{"formula": "M'-YTaO4", "sg": "P2/c", "observed": "volume 12.21 Å³/atom (diffraction)", "xc": "r2SCAN", "volume [Å³ per atom]": 12.3}
{"formula": "Sb4B3N3Te3", "sg": "P3", "xc": "rev-vdW-DF2", "volume [Å³ per atom]": 23.1}
{"formula": "BaSr", "sg": "Pm-3m", "xc": "HSE06", "volume [Å³ per atom]": 62.1}
{"formula": "Pb3ZnTe4", "sg": "P-43m", "xc": "vdW-DF-C09", "volume [Å³ per atom]": 42.3}
{"formula": "zinc telluride", "sg": "P6422", "observed": "ZnTe (F-43m): volume 28.22 Å³/atom (diffraction)", "xc": "Stillinger-Weber (force field)", "remark": "doubtful: it relaxed to a cell whose proportions differ from the given one's by over 8%", "volume [Å³ per atom]": 26.8}
{"formula": "stibnite antimony sulfide", "case": "+1% uniaxial strain along [001]", "observed": "unstrained Sb2S3 (Pnma): volume 24.25 Å³/atom (diffraction)", "xc": "rVV10", "volume [Å³ per atom]": 25.6}
{"formula": "CoRu3GeSi3", "sg": "R3", "xc": "MACE-MPA-0 (machine-learned potential)", "volume [Å³ per atom]": 13.0}
{"formula": "silica", "sg": "P212121", "observed": "SiO2 (P3121): volume 12.62 Å³/atom (diffraction)", "xc": "PET-OMAD-S (machine-learned potential)", "volume [Å³ per atom]": 14.9}